{"compound": "Au5InSb2", "space_group": "P21/m", "method": "r²SCAN", "plasma frequency [eV]": 4.31, "rms Fermi velocity [×10⁵ m/s]": 7.26, "resistivity times mean free path [×10⁻¹⁶ Ω m²]": 20.6, "lowest plasma frequency [eV]": 4.04, "highest plasma frequency [eV]": 4.80, "resistivity times mean free path along best axis [×10⁻¹⁶ Ω m²]": 16.9}
{"compound": "2H-tungsten diselenide", "space_group": "P6_3/mmc", "system": "Sn atom occupying a Se lattice site (Sn(Se))", "method": "HSE06", "transition level above valence band (+1/0) [eV]": 0.08, "transition level below conduction band (+1/0) [eV]": 1.44, "transition level above valence band (0/-1) [eV]": 0.66, "transition level below conduction band (0/-1) [eV]": 0.86, "transition level above valence band (-1/-2) [eV]": 1.13, "transition level below conduction band (-1/-2) [eV]": 0.39}
{"compound": "Mg3Cd3Se4Te2", "space_group": "P3m1", "system": "Bi substituting for Se (site 1 of 4), 1 in 16", "method": "BLYP", "remark": "doubtful: the moment doesn't fit the electron count, so bands are partly filled on this k-mesh", "net spin moment of the cell [μB]": 0.556, "largest spin moment on one atom [μB]": 0.198}
{"compound": "Ba2LaRuO6", "space_group": "R-3", "method": "SevenNet-0 (machine-learned potential)", "remark": "not the ground state", "lowest optical phonon at the zone centre (negative if imaginary) [cm⁻¹]": 21.62}
{"compound": "Zn(IO3)2·H2O", "space_group": "P21/c", "method": "r²SCAN0", "static permittivity": 8}
{"compound": "indium fluoride", "space_group": "R-3c", "system": "-1% biaxial strain in the (0001) plane", "method": "MACE-MPA-0+D3(BJ) (machine-learned potential)", "energy relative to the unstrained cell [meV/atom]": 0.246, "mean in-plane stress, positive in tension [GPa]": -0.265}
{"compound": "Ti2PdN", "space_group": "P6_3/mmc", "method": "r²SCAN", "interband ε2 (0.5 eV)": 82, "interband ε2 (0.75 eV)": 49, "interband ε2 (1 eV)": 32, "interband ε2 (1.25 eV)": 27, "interband ε2 (1.5 eV)": 27, "interband ε2 (2 eV)": 17}
{"compound": "NaPaSe2S", "space_group": "Cmcm", "method": "r²SCAN", "r2SCAN gap without the coupling [eV]": 1.50}
{"compound": "MgTl2Se4", "space_group": "R-3m", "method": "rVV10", "remark": "without LO-TO splitting", "top optical phonon [cm-1]": 222}
{"compound": "GaAl4N2P3", "space_group": "I-4m2", "system": "-0.8% biaxial strain in the (001) plane", "method": "r²SCAN", "volume [Å³/atom]": 16}
{"compound": "iron(III) bromide", "space_group": "R-3", "system": "at 0.5 GPa", "method": "LDA+U", "largest spin moment on one atom [μB]": 3.876, "experiment": "FeBr3 (R-3) at ambient pressure: ordered moment = 4.9 μB (single crystal, for Fe, 4.8 K, single-crystal neutron diffraction)"}
{"compound": "hexagonal ruthenium(0001)/rhombohedral praseodymium aluminate (0001) interface", "method": "r²SCAN+rVV10", "remark": "this method failed a lab check: work of separation", "work of separation [J/m²]": 1.16}